Simulation summary

Ru-Ag-Cu compound RuAgCu2 [P3m1, no. 156], (11-20) face, 4.0 Å thick film / r2SCAN meta-GGA (remark: doubtful) / work function φ: 4.36 eV
(2 0 -1) Ta3C2O surface [C2/m, no. 12] / r2SCAN meta-GGA / work function φ: 5.11 eV
Mn-Co-Ga compound Mn4Co5Ga [P4/mmm, no. 123], (0 0 1) face, top layer Ga, then Co / r2SCAN meta-GGA / work function φ: 3.88 eV
Mg-Rh-Al compound MgRh6Al5 [Immm, no. 71], (0 1 1) face, top layer Mg, then Rh / r2SCAN meta-GGA / work function φ: 3.53 eV
niobium metal (Nb) [Pm-3n, no. 223], (2 1 1) face / r2SCAN meta-GGA / work function φ: 3.90 eV; vs lab value: Nb (Im-3m): work function = 4.45 eV ((211) face)
scandium iridium boride (ScIr3B2) [P6/mmm, no. 191], (10-10) face, top layer a half layer of ScIr, then B / r2SCAN meta-GGA / work function φ: 4.30 eV
lanthanum manganese nickel germanide (LaMnNiGe2) [I-4m2, no. 119], (0 0 1) face, top layer La, then Ge / r2SCAN meta-GGA / work function φ: 2.27 eV
Fe-In-Sn compound Fe3InSn2 [P6/mmm, no. 191], (20-21) face / r2SCAN meta-GGA / work function φ: 4.23 eV
yttrium scandium gallium nitride (Y2ScGaN4) [C2/m, no. 12], (0 1 0) face, 4.9 Å thick film / DFT (PBEsol) / work function φ: 3.61 eV
lanthanum iron phosphide (LaFe5P3) [Cmcm, no. 63], (0 1 0) face / r2SCAN meta-GGA / work function φ: 3.33 eV
strontium magnesium iron oxide (Sr4MgFe3O12) [Im-3m, no. 229], (1 0 0) face, top layer MgFe3O8, then O / r2SCAN meta-GGA / work function φ: 6.31 eV
(0 2 3) Ta3BN surface [Cmcm, no. 63] / r2SCAN meta-GGA / work function φ: 4.38 eV
Y-Pd-Pt compound Y4PdPt3 [Pm, no. 6], (1 0 0) face, top layer YPt, then YPt, Y and Pt / r2SCAN meta-GGA / work function φ: 3.21 eV
V-Ni-Ga compound V4NiGa [Cmmm, no. 65], (1 0 0) face, 3.9 Å thick film / r2SCAN+rVV10 / work function φ: 4.50 eV
(0 1 0) Nd2AuP2O surface [C2/m, no. 12], top layer Nd2AuP2O, then Nd2AuP2O / r2SCAN meta-GGA / work function φ: 3.72 eV
(0 0 1) SmSbTe surface [P4/nmm, no. 129], top layer Te, then Sm / r2SCAN+rVV10 / work function φ: 5.60 eV